Crystal & Symmetry & System & Theory & Result & experiment \\
\hline
33R-SiC & R3m & (10-11) surface, ending in SiC over SiC and SiC & DFT (r2SCAN) & electron work function 4.87 eV & SiC (phase not stated): work function = 3.5 eV (apparent (Richardson) work function, thermionic emission) \\
monoclinic gold tin phosphide AuSnP$_2$ & C2/m & - & DFT (r2SCAN) & 400–700 nm absorption cross section per volume of a sphere in water in the small-particle limit 16 μm²/μm³; 700–1350 nm absorption cross section per volume of a sphere in water in the small-particle limit 6.8 μm²/μm³ & - \\
rhombohedral magnesium cadmium zinc telluride MgCd$_2$Zn$_2$Te$_5$ & R3m & - & hybrid DFT (HSE06) & calculated direct band gap 1.695 eV & - \\
Ba3Pd7Pt2 & R-3m & - & DFT (r2SCAN) & interband imaginary permittivity ε″ at 0.5 eV 34; interband imaginary permittivity ε″ at 0.75 eV 27; interband imaginary permittivity ε″ at 1 eV 37; interband imaginary permittivity ε″ at 1.25 eV 27; interband imaginary permittivity ε″ at 1.5 eV 28; interband imaginary permittivity ε″ at 2 eV 21 & - \\
rhombohedral CmAuAl$_4$Ge$_2$ & R$\bar{3}$m & - & DFT (r2SCAN) & interband imaginary permittivity ε″ at 0.5 eV 19; interband imaginary permittivity ε″ at 0.75 eV 15; interband imaginary permittivity ε″ at 1 eV 9.9; interband imaginary permittivity ε″ at 1.25 eV 14; interband imaginary permittivity ε″ at 1.5 eV 17; interband imaginary permittivity ε″ at 2 eV 19 & - \\
FeCo3Ga2 & P4/mmm & (101) surface, 10.8 Å film & DFT (PBEsol) & E$_{surf}$ 2.59 J/m^2 & - \\
rhombohedral CuNiGeAs(0001) surface & R$\bar{3}$m & - & the study of adsorption in HSE06+D4 (starting from r²SCAN+rVV10's structures) & COOH adsorption energy (HSE06+D4) -0.36 eV; HCOO adsorption energy (HSE06+D4) -0.75 eV; adsorption energy of COOH relative to that of HCOO at the HSE06-D4 level 0.40 eV & - \\
Mg3TeO6 & R-3 & - & DFT (r2SCAN) & square root of the per-axis mean-square displacement (MSD) of Mg at 0 K 0.050 Å; square root of the per-axis mean-square displacement (MSD) of Te at 0 K 0.027 Å; square root of the per-axis mean-square displacement (MSD) of O at 0 K 0.053 Å & - \\
orthorhombic hafnium zirconium nitride HfZr$_2$N$_4$ & Cmcm & p-type carriers & HSE06 + SOC & maximum PF/τ at room temperature 7.2 ×10¹⁰ W/(m K² s); maximum PF/τ at 600 K 20 ×10¹⁰ W/(m K² s); maximum PF/τ at 900 K 37 ×10¹⁰ W/(m K² s) & - \\
rhombohedral NbNaO$_3$ & R3c & - & DFT (PBEsol) & bulk elastic modulus 115 GPa & NbNaO3 (Pbcm): bulk modulus = 157.5 GPa (298 K) \\
hexagonal AuGeN & P6$_3$cm & - & DFT (r2SCAN) & theoretical density 9.36 g/cm³; energy above the lowest-energy combination of other phases 189 meV per atom; atomisation energy per atom 3.94 eV/atom; total DOS at the Fermi energy 0.16 per eV per atom & - \\
Y8Sc & I4/mmm & - & DFT (r2SCAN) & shear elastic modulus 22.4 GPa; Young's modulus E 56.3 GPa; Poisson's ratio ν 0.26; theoretical density 4.26 g/cm³; bulk modulus under hydrostatic loading 38.7 GPa; universal anisotropy index (5G_V/G$_R$ + K$_V$/K$_R$ − 6) 1.5 & - \\
hexagonal molybdenum niobium nitride Mo$_2$Nb$_3$N$_5$ & P$\bar{6}$m2 & - & DFT (PBEsol) & theoretical density 8.667 g/cm³; mean nearest-neighbour distance 2.192 Å; cell length a 2.907 Å; lattice constant c 14.16 Å; mean distance d$_{avg}$ of the 6 nearest atoms from the Mo site 2.176 Å & - \\
rhombohedral B$_6$C & R$\bar{3}$m & - & BEEF-vdW & volume per atom 7.8 Å³/atom & B6C (Cmcm): volume = 8.21 Å³/atom (diffraction) \\
rhombohedral rubidium sodium scandium bromide RbNa$_2$ScBr$_6$ & R3 & - & r²SCAN+rVV10 shifted to the HSE06 gap & long-wavelength limit of the optical refractive index n$_∞$ 1.75; ε$_{inf}$ 3.06; 589 nm refractive index 1.79; birefringence Δn at long wavelengths 0.007; refractive-index anisotropy at 589 nm 0.009; Abbe number 26 & - \\
tetragonal lanthanum rhodium arsenide La$_2$Rh$_5$As$_2$ & P4/mmm & - & DFT (r2SCAN) & 400–700 nm absorption cross section per volume of a sphere in water in the small-particle limit 19 μm²/μm³; 700–1350 nm absorption cross section per volume of a sphere in water in the small-particle limit 4.3 μm²/μm³ & - \\